Computed values

C28H32CdN2O4P2S4 (space group P-1); r2SCAN+rVV10; elastic tensor component C44 8.3 GPa; elastic tensor component C55 7.4 GPa; elastic tensor component C66 4.5 GPa; elastic tensor component C14 -2.2 GPa; elastic tensor component C15 6.3 GPa; elastic tensor component C16 0.0 GPa
Sc4PS2 (space group Cmcm); r2SCAN; DOS at the Fermi level 0.62 per eV per atom
orthorhombic HfPdCu₂ (space group Pmmn); r2SCAN; average interband dielectric loss factor ε″ over the 800–2500 nm band 28
tetragonal BaSrCa₂Sb₂O (space group I4mm), at T = 300 K; r2SCAN+rVV10; lattice contribution to the thermal conductivity along a within one grain of size 100 nm 3.5 W/m-K; intragrain lattice thermal conductivity along b for a grain size of 100 nm 3.5 W/m-K; single-grain lattice thermal conductivity κl (c axis, 100 nm grain) 0.94 W/m-K
a-HfO₂–ZrO₂–SiO₂ (73 mol% HfO₂, 18 mol% ZrO₂, 9 mol% SiO₂); r2SCAN+rVV10 (remark: a learned potential made the glass); density (d) 8.080 g/cm³; Young's modulus 133.217 GPa; average coordination number of the cations 6.206; avg. bond length 2.084 Å; formation energy E_f -3.628 eV/atom
triclinic Tl₂Co(H₂P₂O₇)₂·2H₂O (space group P1̄); r2SCAN+U; electric field gradient Vzz at Tl -7.56 ×10²¹ V/m²; thallium electric field gradient (EFG) asymmetry parameter 0.36; electric field gradient Vzz at Co 9.38 ×10²¹ V/m²; cobalt electric field gradient (EFG) asymmetry parameter 0.72; absolute value of the nuclear quadrupole coupling constant of cobalt 95.3 MHz; highest NQR transition frequency for Co 19.3 MHz
hexagonal NaBeAs (space group P6₃/mmc); r2SCAN; effective mass of holes in the a–b plane 0.35 m_e; mh* (∥ c) 6.2 m_e
monoclinic Pd₃AgAu₄ (space group C2/m); r2SCAN; unscreened free-carrier plasma energy ħω_p 6.07 eV; minimum Drude plasma frequency over polarization directions 5.03 eV; lowest plasmon energy 22.19 eV; plasmonic quality factor −ε1/ε2 at 633 nm 0.48; total solar absorptance of an opaque surface 34 %; fraction of daylight transmitted by a 10-nm-thick film 29 %
2H-WSe₂; r2SCAN+rVV10; mean CLTE (100 K) 5.4 ppm/K; mean CLTE (200 K) 7.1 ppm/K; mean CLTE (300 K) 7.6 ppm/K; mean CLTE (400 K) 7.8 ppm/K; mean CLTE (500 K) 7.8 ppm/K; mean CLTE (700 K) 7.9 ppm/K; vs expt.: WSe2 (hexagonal layered, P63/mmc): linear thermal expansion coefficient 3.5 10⁻⁶/K (monolayer, film, in the basal plane, 291 to 837 K, 4D-STEM nanobeam electron diffraction)
orthorhombic PdAu₂ (space group Immm), (101) slab; r2SCAN; work function Φ 5.27 eV
cubic Y₃Zr (space group Pm3̄m); HSE06; frequency of the lowest Γ-point optical mode (negative values denote imaginary frequencies) 70.75 cm-1
tetragonal SrSiN₂ (space group I4̄2d); PBEsol; frequency of the lowest Γ-point optical mode (negative values denote imaginary frequencies) 139.8 cm-1; mean electronic dielectric constant ε∞ 5.195; long-wavelength index of refraction (isotropic average) 2.279; birefringence Δn (ne − no) -0.080
La2CoC (space group Pmmn); r2SCAN with spin–orbit coupling; magnetocrystalline anisotropy constant 0.016 MJ/m³; magnetic anisotropy energy (MAE) 0.0093 meV per magnetic atom
triclinic C₁₅H₁₀ClFO₃S (space group P1̄); r2SCAN+rVV10; NN C–H separation 1.08 Å; NN C–F separation 1.34 Å; NN C–O separation 1.36 Å; C–C nearest-neighbor distance 1.37 Å; NN O–S separation 1.44 Å; NN C–Cl separation 1.74 Å
monoclinic Ba₆Se₃TeS₂ (space group C2/m), (001) in-plane biaxial strain of -1%; PBEsol; static relative permittivity 14.8
orthorhombic BaO₄Br₂ (space group Ccce); rVV10; frequency of the lowest Γ-point optical mode (negative values denote imaginary frequencies) 48.83 cm-1
tetragonal Eu₃Bi₂S₄F₄ (space group I4/mmm); r2SCAN+rVV10; current spin polarisation P -23 %
hexagonal BaBr₂; r2SCAN+rVV10; shear modulus μ 14.5 GPa; Young's modulus 38.0 GPa; transverse contraction ratio 0.31; theoretical density 4.92 g/cm³; bulk modulus under hydrostatic loading 33.1 GPa; universal anisotropy index (5G_V/GR + KV/KR − 6) 0.13; vs expt.: BaBr2 (Pnma): bulk modulus 38.6 GPa; BaBr2 (orthorhombic, Pnma): density 4.781 g/cm³ (298 K)
hexagonal Zr₅ZnAl₃ (space group P6₃/mcm); r2SCAN; shear modulus μ 65.1 GPa; Young's modulus 163 GPa; transverse contraction ratio 0.25; theoretical density 5.62 g/cm³; bulk modulus under hydrostatic loading 108 GPa; universal anisotropy index (5G_V/GR + KV/KR − 6) 0.14
ZnFeSn2O6 (space group P1); r2SCAN+U shifted to the HSE06 gap; calculated blueshift of the absorption onset from the bandgap 1.96 eV; photon energy at which the direct absorption coefficient reaches 10 μm⁻¹ 4.17 eV; linear absorption coefficient (direct transitions, 589 nm) 0.24 per μm; ideal PCE at 0.5 μm absorber thickness (direct transitions only) 7.3 %
double perovskite Cs₂NaScCl₆; mTASK (remark: doubtful); hole effective mass mh* harmonically averaged over directions 2.044 m_e
orthorhombic GeSe; r2SCAN+rVV10; hole density-of-states effective mass 1.3 m_e; VB effective density of states at 300 K 3.8e+19 per cm³; energy separation between the two highest valence bands 0.36 eV
rhombohedral RbYbS₂ (space group R3̄m), (0001) slab, outermost layer a half layer of Rb, subsurface S; r2SCAN+rVV10; outward relaxation of surface Rb atoms relative to the slab center -0.29 Å
Sc3Ru2PdGa3 (space group P-62m); r2SCAN; absorption cross section per unit volume of a small sphere in water from 400 to 700 nm 15 μm²/μm³; absorption cross section per unit volume of a small sphere in water from 700 to 1350 nm 6.1 μm²/μm³